Computed values

YZn2In2 (I4/mmm)
functional: DFT (r2SCAN)
electrons per atom (filled shells, In 5p): 2.7
band centre from the Fermi level (filled shells, In 5p): -3.46 eV

CaHf3Zr2N6 (C2/m)
functional: DFT (r2SCAN)
states at Fermi level with spin-orbit coupling: 0.19 per eV per atom
cohesive energy with spin-orbit coupling: 6.89 eV/atom

Ba2CdTe3 (Pnma)
functional: hybrid DFT (HSE06)
theoretical least direct gap: 2.16 eV
theoretical band gap with spin-orbit coupling: 1.90 eV

BaCa11 (P6/mmm)
functional: DFT (r2SCAN)
volume: 45.5 Å³/atom

Y4TiAl5 (P4/mmm)
functional: PET-OMat-S (machine-learned potential)
formation energy: -0.38 eV/atom

alpha-Pt2Si, ε_biax = +2.4% in the (100) plane, all other strains zero
functional: DFT-PBEsol
remark: without LO-TO splitting
highest zone-center phonon frequency: 303 cm-1

kalininite (ZnCr2S4)
functional: vdW-DF3-opt2
bulk modulus: 92 GPa
measured: bulk modulus 96 GPa (300 K, synchrotron powder XRD in a diamond anvil cell with helium)

KAgPaAsSe2 (Cmcm)
functional: hybrid DFT (HSE06)
theoretical least direct gap: 1.52 eV
theoretical band gap with spin-orbit coupling: 1.17 eV

Ti5VMn6 (Immm)
functional: DFT (r2SCAN)
volume: 13.7 Å³/atom

P63mc AlN(11-20) on Pna21 CdP2(100)
functional: r2SCAN+rVV10
work of separation: 0.961 J/m²
shortest distance across: 2.35 Å
interface dipole: 0.223 eV

Y3Fe2Ir4 (P-1)
functional: DFT (r2SCAN)
resistivity times mean free path along worst axis: 31.0 ×10⁻¹⁶ Ω m²
spin polarisation of current: -18 %

Li2AgRuF8 (Cmmm)
functional: DFT (r2SCAN)
energy above hull: 43 meV/atom
cohesive energy: 3.86 eV/atom
density: 4.28 g/cm³

LaFe3Ge2 (P6_3/mmc), FM ordering
functional: vdW-DF2
volume: 18.2 Å³/atom

CsAu3Se2 (P-3m1), p-type carriers
functional: HSE06+SOC
Seebeck coefficient at 600 K (doping 1e+18 per cm³): 578 μV/K
Seebeck coefficient at 600 K (doping 1e+19 per cm³): 382 μV/K
Seebeck coefficient at 600 K (doping 1e+20 per cm³): 199 μV/K
Seebeck coefficient at 600 K (doping 1e+21 per cm³): 65 μV/K

Sc5Pd4Ag (P4/mmm), neutral silver vacancy (V(Ag)), μ_Ag at the Ag-rich limit
functional: DFT (r2SCAN)
unrelaxed formation energy: 1.33 eV

TiOF2 (P4/mmm)
functional: DFT (r2SCAN)
mean Bader basin volume (Ti): 6.8 Å³
mean Bader basin volume (O): 16.2 Å³
mean Bader basin volume (F): 14.7 Å³

LaS(100)/Cu2O(110) junction
functional: r2SCAN+rVV10
shortest distance across: 2.22 Å

Y5Ge4 (Cmce), T = 300 K
functional: DFT (r2SCAN)
frequency below which heat is carried in 100 nm grains (50%): 60 cm-1
frequency below which heat is carried in 100 nm grains (90%): 138 cm-1

TlAlF4 (P4/mmm)
functional: DFT (r2SCAN)
mean Bader basin volume (Tl): 27.1 Å³
mean Bader basin volume (Al): 3.0 Å³
mean Bader basin volume (F): 13.5 Å³

MgB2(10-10)/Y2SiO5(20-1) junction
functional: r2SCAN+rVV10
remark: this method failed a lab check: work of separation
work of separation: 1.78 J/m²

cementite-type Co3C
functional: DFT (r2SCAN)
remark: without LO-TO splitting
highest zone-center phonon frequency: 604 cm-1

wurtzite GaN (P6_3mc)
functional: DFT (r2SCAN)
bulk modulus: 197 GPa
measured: bulk modulus 188 GPa (hexagonal)

ZnSnO3 (Pnma)
functional: DFT (r2SCAN)
field gradient Vzz (Zn): -4.84 ×10²¹ V/m²
field gradient's asymmetry (Zn): 0.70
quadrupole coupling size (Zn): 14.3 MHz
highest NQR line (Zn): 3.97 MHz
field gradient Vzz (Sn): 8.72 ×10²¹ V/m²
field gradient's asymmetry (Sn): 0.47

Sr4ZnIn, (110)-oriented film, ca. 8 Å thick, outermost indium exchanged for cadmium
functional: DFT (r2SCAN)
density of states within about 0.2 eV of the Fermi level: 0.915 states/eV per atom

Na2GeS3 (P2_1/c)
functional: DFT (r2SCAN)
field gradient Vzz (Ge): 7.64 ×10²¹ V/m²
field gradient's asymmetry (Ge): 0.97
quadrupole coupling size (Ge): 36.2 MHz
highest NQR line (Ge): 5.55 MHz

Cu2NiO2 (C2/c), spins up-down-up-down
functional: DFT (LDA)
net magnetic moment: 0.00 μB/atom

CsCd4N2As (P4/mmm), on the lattice of CsZn4N2As
functional: DFT (r2SCAN)
density of states within about 0.2 eV of the Fermi level: 0.121 states/eV per atom

Ag2O(100)/SiS2(110) junction
functional: r2SCAN+rVV10
work of separation: 0.51 J/m²
shortest distance across: 2.41 Å
interface dipole: 1.26 eV

Fe6Sn2Si (P-62m)
functional: DFT (r2SCAN)
volume: 14.0 Å³/atom

rhombohedral GaF3, oxygen-for-fluorine substitution (O(F))
functional: r2SCAN with HSE06 band edges
zero phonon line (hole capture at charge -1): 4.74 eV
relaxation energy (hole capture at charge -1): 1.70 eV
mean phonon energy (hole capture at charge -1): 55 meV
lower bound on the Huang Rhys factor (hole capture at charge -1): 30.9
classical barrier to nonradiative capture (hole capture at charge -1): 1.37 eV
emission peak if radiative (hole capture at charge -1): 3.05 eV

Sc4PdAl12 (Im-3m)
functional: DFT (r2SCAN)
colour CIELAB (L*): 82
colour CIELAB (a*): -1
colour CIELAB (b*): 5
colour CIELAB (C*): 5

Y2GaAl4Si (Amm2)
functional: SevenNet-l3i5 (machine-learned potential)
remark: doubtful: it relaxed to a cell whose proportions differ from the given one's by over 8%
bulk modulus: 82 GPa